Calculated properties

Task: estimate the DFT-r2SCAN result for tetragonal barium magnesium tin oxide BaMgSn₂O₆ (P4/mmm, #123).
Answer: atomic volume 13 Å^3/atom

Task: estimate the DFT-r2SCAN result for orthorhombic ScP₅O₁₄ (Pnma, #62).
Answer: atomic volume 12 Å^3/atom

Task: estimate the DFT-r2SCAN result for monoclinic Mg-Pd-Ga compound Mg₃Pd₂Ga₄ (C2/m, #12).
Answer: atomic volume 17 Å^3/atom

Task: estimate the DFT-r2SCAN result for tetragonal copper manganese sulfide Cu₄MnS₄ (I-42m, #121).
Answer: atomic volume 17 Å^3/atom

Task: estimate the DFT-PBEsol result for monoclinic potassium thallium indium chloride K₄TlInCl₆ (C2/m, #12).
Answer: atomic volume 31 Å^3/atom

Task: estimate the DFT-PBEsol result for FeB-type titanium monosilicide (Pnma, #62).
Answer: atomic volume 14 Å^3/atom

Q: What does DFT-r2SCAN give for rhombohedral Sr-Ni-Zn compound SrNi₃Zn₆ (R3m, #160)?
A: The atomic volume is 15 Å^3/atom.

Task: estimate the DFT-r2SCAN result for alpha-potassium lutetium tungstate.
Answer: atomic volume 13 Å^3/atom
Experimentally, it has a volume of 12.85 Å³/atom (293 K, diffraction).

Q: What does DFT-r2SCAN give for orthorhombic Hf-Zr-Zn-Al compound HfZrZn₂Al (Amm2, #38)?
A: The atomic volume is 18 Å^3/atom.

Task: estimate the DFT-r2SCAN result for hexagonal titanium cobalt phosphide Ti₆CoP₂ (P-62m, #189).
Answer: atomic volume 15 Å^3/atom

Q: What does BEEF-vdW give for monoclinic HSbS₂ (C2/m, #12) ((010) biaxial strain, ε = +2.4%)?
A: The atomic volume is 25 Å^3/atom.

Q: What does DFT-r2SCAN give for trigonal potassium lithium palladium fluoride K₃Li₂PdF₉ (P-3m1, #164)?
A: The atomic volume is 13 Å^3/atom.

Task: estimate the r2SCAN+rVV10 result for rhombohedral TlMoAsS (R3m, #160).
Answer: atomic volume 20 Å^3/atom

Q: What does rVV10 give for trigonal Hf₂SSe₂Te (P3m1, #156)?
A: The atomic volume is 26 Å^3/atom.

Q: What does r2SCAN+rVV10 give for orthorhombic TaK₃Te₂S₂ (Fmm2, #42)?
A: The atomic volume is 34 Å^3/atom.

Task: estimate the MACE-MPA-0 (machine-learned potential) result for rock-salt yttrium nitride (Fm-3m, #225) (uniaxial strain ε = +1.5% along [001]).
Answer: atomic volume 15 Å^3/atom
As measured, unstrained YN (Fm-3m) has a volume of 14.50 Å³/atom (diffraction).